Simulation summary

CdO6Sn5 (space group Pmm2)
functional: PBE+D3(BJ)
heat of formation: -1.26 eV/atom

IO6RbTi (space group P312)
functional: r2SCAN
calculated direct gap Eg^dir: 2.66 eV

CuZnScF6 (space group R3)
functional: r2SCAN
D_calc: 4.14 g/cc
E_coh per atom: 4.57 eV/atom

AgCNO (space group R3m), using the NaNCO cell parameters
functional: PBE0@PBE
calculated smallest direct gap: 4.122 eV

VTcI6 (space group Fdd2)
functional: r2SCAN+rVV10
energy relative to competing phases: 24 meV atom⁻¹

ScIr3B (space group Pm-3m), compare: mixture
functional: RPBE against the same mixture
E_RPBE(compound) − E_RPBE(competing-phase mixture): 70 meV atom⁻¹

zinc monoxide (ZnO), +1.5% [0001] uniaxial strain
functional: WC
lowest q = 0 optical phonon frequency ν_opt (minus sign if imaginary): 106.2 1/cm

CLa5Pb3 (space group P6_3/mcm)
functional: r2SCAN
maximum on-site magnetic moment: 0.14 μB
volume magnetization μ0M: 0.05 T
modulus of the electron spin polarization P(EF): 41 %

Ta4WC5 (space group I4/m)
functional: PBE
D_calc: 14.54 g/cc
energy relative to competing phases: 83 meV atom⁻¹
E_coh per atom: 8.45 eV/atom
electronic density of states at the Fermi level N(EF): 0.36 per eV per atom

SrZn2 (space group I4/mmm)
functional: r2SCAN
magnetic moment: 0.00 μB per atom

NaCrFeAs2 (space group I-4m2)
functional: r2SCAN
cell volume per atom: 18.9 Å³/atom

MnNiP (space group P4/nmm), element: Ni
functional: PBEsol, harmonic
lowest Γ-point optical phonon frequency (PBEsol, negative if imaginary): 153 1/cm
GGA-PBEsol frequency of the top Gamma-point phonon excluding the LO shift: 444 1/cm
lowest phonon frequency at cell-doubling q-points (PBEsol, negative if imaginary): 89 1/cm
largest imaginary phonon frequency from PBEsol (shown as negative, 0 if none): 0 1/cm
maximum phonon frequency (PBEsol): 446 1/cm
⟨ωph⟩ from PBEsol: 253 1/cm

DyHgPb (space group P-62m)
functional: r2SCAN
D_calc: 11.83 g/cc
electronic density of states at the Fermi level N(EF): 0.698 per eV per atom

magnesium monosulfide (MgS) (space group Cmcm)
functional: r2SCAN
cell volume per atom: 18.6 Å³/atom
observed: MgS (Fm-3m): volume = 17.61 Å³/atom (diffraction)

CdRhZr2 (space group Fm-3m)
functional: r2SCAN
cell volume per atom: 19.5 Å³/atom

fcc elemental lithium
functional: r2SCAN+D4
DOS near EF (about ±0.4 eV): 0.476 states/eV per atom

β1-NiZn (space group P4/mmm)
functional: MS2
DOS near EF (about ±0.2 eV): 0.312 states/eV per atom
⟨vF⟩: 6.989 10⁵ m/s

CaMgRh3Si (space group R-3m)
functional: r2SCAN
D_calc: 6.88 g/cc
energy relative to competing phases: 88 meV atom⁻¹
E_coh per atom: 4.79 eV/atom
electronic density of states at the Fermi level N(EF): 0.46 per eV per atom

Fe3O5Si (space group P-31m)
functional: r2SCAN+U
maximum on-site magnetic moment: 3.45 μB
volume magnetization μ0M: 0.00 T
lowest energy among non-FM spin configurations, referenced to FM: -26 meV per magnetic atom

Zr2HfCN2 (space group I4/mmm)
functional: PBEsol
stiffness matrix element C33: 569.4 GPa
stiffness matrix element C44: 155.8 GPa
Poisson's ratio νH in the Hill approximation: 0.218
polycrystalline longitudinal elastic wave velocity vl: 7.418 km s⁻¹
vt (polycrystal): 4.456 km s⁻¹
Debye temperature from elastic wave velocities: 641.7 K

Na2LiRh3O6 (space group C2/m)
functional: PBEsol
remark: doubtful
effective mass of electrons: 1.29 mₑ

K2Pt4B (space group I4/mmm)
functional: r2SCAN
D_calc: 8.92 g/cc
E_coh per atom: 4.65 eV/atom
electronic density of states at the Fermi level N(EF): 0.26 per eV per atom

BiEuPt (space group P6_3mc)
functional: r2SCAN
magnetic moment: 0.00 μB per atom

HgPb4Te5 (space group I4/m)
functional: r2SCAN+rVV10
magnetic moment: 0.00 μB per atom

Cs3F6La (space group P2_1/c)
functional: PBE
cell volume per atom: 26.6 Å³/atom

Cs2CuSbCl6 (space group Fm-3m)
functional: r2SCAN+rVV10
heat of formation: -1.56 eV/atom

SSeY (space group P2_1/c)
functional: r2SCAN+rVV10, for the best-conducting or the mean polarisation
photon energy at which the imaginary part of the interband dielectric function reaches 1 (highest-conductivity polarization or polarization average): 1.02 eV
lowest plasmon resonance energy (max-conductivity or avg. polarization): 0.58 eV

CaMnSb2Sr (space group Pna2_1)
functional: a study of an altermagnet's splitting in HSE06 (with r2SCAN's k-mesh correction)
remark: from a coarse k-mesh
mean altermagnetic spin-splitting energy calculated with the HSE06 hybrid functional: 0.019 eV

PdRh3 (space group Pm-3m)
functional: r2SCAN
DOS near EF (about ±0.4 eV): 1.604 states/eV per atom

TiTaAl2 (space group I4/mmm)
functional: PBEsol
electrical resistivity at 300 K: 18.8 μΩ-cm

kotulskite (PdTe) (space group P63/mmc), +0.75% biaxial strain in the (0001) plane
functional: PBEsol
resistivity–mean free path product in the basal plane: 11.50 10⁻¹⁶ Ω m²
ρ0λ along c: 6.768 10⁻¹⁶ Ω m²
strain energy Es: 1.372 meV atom⁻¹
direction-averaged in-plane stress σip (positive for tension): 1.348 GPa

BiCdO2Br (space group I4mm)
functional: r2SCAN+rVV10
heat of formation: -1.26 eV/atom